DFT-LDA run on AgAlGeSe₄ (I4̄) finished: V/N = 23.9 Å^3/atom
r2SCAN+U run on MnTi₄(PO₄)₆ (R3̄) finished: V/N = 12.8 Å^3/atom
r²SCAN run on La₃Pt₂Ge₄ (C2/m) finished: V/N = 23.3 Å^3/atom
r²SCAN run on Ca₄GeSe₅ (I4) finished: V/N = 25.8 Å^3/atom
r2SCAN+U run on Y₄MgMn₃O₁₂ (P1̄) finished: V/N = 11.1 Å^3/atom
r²SCAN run on MgPd5Cu2 (I4/mmm) finished: V/N = 14.2 Å^3/atom
r²SCAN run on akimotoite (MgSiO₃) finished: V/N = 8.8 Å^3/atom [observed: volume = 8.75 Å³/atom (diffraction)]
DFT-LDA run on ZrRh₃B (Pm3̄m) finished: V/N = 13.5 Å^3/atom
GGA-PBEsol run on MnPt₆Zn (P4/mmm) finished: V/N = 14.5 Å^3/atom
r²SCAN run on AuAg₂Sn₄ (C2/m) finished: V/N = 23.4 Å^3/atom
r2SCAN+rVV10 run on Hf(HPO₃)₂ (P3̄) finished: V/N = 12.2 Å^3/atom
GGA-PBEsol run on epsilon-FeSi (P2₁3) finished: V/N = 10.7 Å^3/atom
r²SCAN run on Ba₆Bi₃N₂ (I4/mmm), -2% uniaxial strain along [110] finished: V/N = 37.4 Å^3/atom
r²SCAN run on Na2HfZr3N6 (Cm) finished: V/N = 12.8 Å^3/atom
HSE run on ordered Mg₀.₄Zn₀.₆S₀.₂Te₀.₈ (R3m) finished: V/N = 28.9 Å^3/atom
HSE run on CuAl₃Ga₂O₈ (Imm2) finished: V/N = 9.6 Å^3/atom
GGA-PBEsol run on GaBiTe₂ (C2/m) finished: V/N = 29.7 Å^3/atom
r²SCAN run on Fe₂RhPd₃ (Cmmm) finished: V/N = 14.1 Å^3/atom
DFT-LDA run on rock-salt InP (Fm3̄m) finished: V/N = 19.8 Å^3/atom [observed: InP (F-43m): volume = 25.27 Å³/atom (diffraction)]
r²SCAN run on Ti₄InSb (C2/m) finished: V/N = 18.4 Å^3/atom
HSE run on rock-salt GaAs (Fm-3m) finished: V/N = 18.9 Å^3/atom [observed: GaAs (F-43m): volume = 22.59 Å³/atom (diffraction)]
HSE run on SnSi4C (Cm) finished: V/N = 18.6 Å^3/atom
GGA-PBEsol run on W₂MoSiC₄ (P3m1), P3m1 order with 30% unlike pairs finished: V/N = 11.9 Å^3/atom
MACE-MPA-0 (machine-learned potential) run on UMn₂Ge₂ (I4/mmm), +2.4% biaxial strain in the (001) plane finished: V/N = 16.8 Å^3/atom [observed: unstrained UMn2Ge2 (I4/mmm): volume = 17.12 Å³/atom (diffraction)]